Calculated properties

LaFe2P2 [I4/mmm], at 6 GPa; PBEsol+DMFT; electronic specific heat coefficient 8.500 mJ/(mol K²); vs experimental value: LaFe2P2 (I4/mmm): Sommerfeld coefficient 19.3 mJ/(mol K²) (by heat capacity, on a polycrystal)